Simulation summary

Calculations on Zr3AuAl3Si2 (P-62m, No. 189) with DFT-r2SCAN yield an E_form of -0.7 eV atom⁻¹.
With DFT-HSE06, we obtain for ZnGa2GeN4 (Pmn2_1, No. 31) an E_form of -0.4 eV atom⁻¹.
Calculations on In2Te3 (P2_1/c, No. 14) with r2SCAN+rVV10 yield an E_form of -0.4 eV atom⁻¹. As measured, In2Te3 (F-43m) has a formation enthalpy of -191.7 kJ/mol.
With DFT-r2SCAN, we obtain for Fe2Sb (R-3m) an E_form of 0.1 eV atom⁻¹.
Calculations on NpTeO6 (R-3, No. 148) with DFT-r2SCAN yield an E_form of -1.9 eV atom⁻¹.
Calculations on TlCa2PuBr8 (P2/m, No. 10) with r2SCAN+rVV10 yield an E_form of -1.9 eV atom⁻¹.
Calculations on La3Ir4 (R-3) with DFT-r2SCAN yield an E_form of -0.6 eV atom⁻¹.
With r2SCAN+rVV10, we obtain for KAuI4 (P2_1/c, No. 14) an E_form of -0.6 eV atom⁻¹.
Calculations on Mg2Hf3Zr2 (Cmmm, No. 65) with DFT-r2SCAN yield an E_form of 0.1 eV atom⁻¹.
With r2SCAN+rVV10, we obtain for La2Pa2Se7 (Imm2) an E_form of -2.0 eV atom⁻¹.
With r2SCAN+rVV10, we obtain for AlCl3·6H2O (R-3c, No. 167) an E_form of -1.3 eV atom⁻¹. Measurements on it find a formation enthalpy of -2691.6 kJ/mol for AlCl3(H2O)6, or -1.268 eV/atom (chloraluminite, 298.15 K).
With r2SCAN+rVV10, we obtain for AuRuF7 (C2/m, No. 12) an E_form of -1.6 eV atom⁻¹.
Calculations on Ti3Mn2Ga (P4/mmm, No. 123) with DFT-r2SCAN yield an E_form of -0.3 eV atom⁻¹.
Calculations on rhabdophane-type NdPO4 with DFT-r2SCAN yield an E_form of -3.2 eV atom⁻¹. As measured, NdPO4 (monazite, P21/c) has a formation enthalpy of -3.394 eV/atom (powder, 298.15 K, high temperature drop solution calorimetry).
Calculations on ordered Rb0.5K0.5Cl3 (P2/m, No. 10) with r2SCAN+rVV10 yield an E_form of -1.3 eV atom⁻¹.
Calculations on CsWO2F3 (Imma, No. 74) with DFT-r2SCAN yield an E_form of -2.8 eV atom⁻¹.
With r2SCAN+U, we obtain for FrCo2F6 (Imma, No. 74) an E_form of -2.5 eV atom⁻¹.
Calculations on LaMgPdZn2 (Imm2, No. 44) with DFT-r2SCAN yield an E_form of -0.5 eV atom⁻¹.
With r2SCAN+rVV10, we obtain for Na2InPuI6 (R3, No. 146) an E_form of -1.2 eV atom⁻¹.
With DFT-r2SCAN, we obtain for Zr6Si (Fmmm, No. 69) an E_form of -0.3 eV atom⁻¹.
Calculations on V2Ru2Ge (I4/mmm, No. 139) with DFT-r2SCAN yield an E_form of -0.4 eV atom⁻¹.
With DFT-r2SCAN, we obtain for CaPd3Bi (Imma, No. 74) an E_form of -0.5 eV atom⁻¹.
With DFT-r2SCAN, we obtain for SrMg4Ag5 (P4/mmm) an E_form of -0.2 eV atom⁻¹.
With RPA@PBEsol, we obtain for Fe2NiSi (P4/mmm, No. 123) (remark: doubtful: it includes the strain energy of another functional's geometry) an E_form of -0.3 eV atom⁻¹.
Calculations on ordered HgS0.5Se0.5 (P-4m2, No. 115) with r2SCAN-L yield an E_form of -0.2 eV atom⁻¹.
With DFT-r2SCAN, we obtain for LuSb3O9 (P21/m) an E_form of -2.0 eV atom⁻¹.
Calculations on WNi15Al4 (P4/mmm, No. 123) with DFT-r2SCAN yield an E_form of -0.4 eV atom⁻¹.
With SevenNet-0 (machine-learned potential), we obtain for Zr5Ni2Rh (P-4m2, No. 115) an E_form of -0.2 eV atom⁻¹.
With DFT-PBEsol, we obtain for Hg5S3SeTe (R3m, No. 160) an E_form of -0.2 eV atom⁻¹.
Calculations on AlSi29C29N (P31m) with DFT-r2SCAN yield an E_form of -0.3 eV atom⁻¹.
With r2SCAN+rVV10, we obtain for C16H18S2 (P-1) an E_form of 0.0 eV atom⁻¹.
Calculations on Zr2Pd5Pt (Pbam, No. 55) with DFT-r2SCAN yield an E_form of -0.9 eV atom⁻¹.